DFT results

| Compound | Space group | Case | Method | Volume per atom [Å^3/atom] | observed |
|---|---|---|---|---|---|
| cubic Co1 Ir1 Mg1 Sn1 | F-43m, no. 216 | - | r2SCAN meta-GGA | 15.3 | - |
| tetragonal Pd1 Pt6 V1 | P4/mmm, no. 123 | - | HSE06 hybrid DFT | 14.7 | - |
| bcc copper | - | - | r2SCAN meta-GGA | 11.5 | Cu (Fm-3m): volume 11.60 Å³/atom (diffraction) |
| InSnS3 | P-31m | - | r²SCAN+rVV10 | 24.6 | - |
| tetragonal Mn1 Pt2 | I41/amd, no. 141 | - | r2SCAN meta-GGA | 14.9 | - |
| trigonal Cu1 Sb1 Sn1 | P3m1, no. 156 | - | optB88-vdW | 23.8 | - |
| tetragonal C2 Nb1 V1 | I41/amd, no. 141 | - | BEEF-vdW | 10.2 | - |
| trigonal Ag1 In2 Ni1 Pd1 | P3m1, no. 156 | at 4 GPa | HSE06 hybrid DFT | 17.6 | - |
| Cu2ScGaS4 | I-4 | - | WC | 19.6 | - |
| hexagonal Au2 Nb1 | P6/mmm, no. 191 | +2% (0001) biaxial strain | PET-OMAD-S (machine-learned potential) | 17.3 | unstrained Au2 Nb1 (P6/mmm): volume 16.89 Å³/atom (diffraction) |
| AgCuCdSnSe4 | I-4 | - | PET-OMat-S (machine-learned potential) | 27.1 | - |
| orthorhombic IrSe2 (iridium diselenide) | Pnma, no. 62 | - | DFT-LDA | 19.0 | volume 19.35 Å³/atom (diffraction) |
| monoclinic Cd1 S2 Se1 Te1 Zn3 | Cm, no. 8 | - | DFT (PBEsol) | 23.4 | - |
| monoclinic K4(O2)3 (potassium sesquioxide) | C2, no. 5 | - | r2SCAN meta-GGA | 16.8 | - |
| tetragonal Rh1 Si1 Ta4 | P4/mcc, no. 124 | - | r2SCAN meta-GGA | 16.6 | - |
| tetragonal Al1 Rh2 Ti1 | P4/mmm, no. 123 | - | PET-OMat-S (machine-learned potential) | 14.4 | - |
| Li6C3Cl2 | P21/c | - | HSE06 hybrid DFT | 13.9 | - |
| tetragonal Re1 V7 | I4/mmm, no. 139 | - | PET-OMat-S (machine-learned potential) | 13.6 | - |
| tetragonal TiRh | - | -1% (001) biaxial strain | DFT (PBEsol) | 14.3 | unstrained TiRh (P4/mmm): volume 14.60 Å³/atom (diffraction) |
| C6H5ClN6 | Pc | - | r²SCAN+rVV10 | 10.7 | volume 11.41 Å³/atom (293 K, diffraction) |
| monoclinic Cu6 S8 Se4 Sn3 Zn3 | Cm, no. 8 | - | r2SCAN meta-GGA | 20.9 | - |
| triclinic ordered Zn0.25Cd0.75Sb2 | P1, no. 1 | - | DFT (PBEsol) | 33.8 | - |
| rhombohedral Hf3 Mo1 N6 W2 | R32, no. 155 | - | r2SCAN meta-GGA | 12.6 | - |
| CsCl-type lithium auride | Pm-3m, no. 221 | superlattice with a 1 + 1 repeat | vdW-DF2 | 17.2 | - |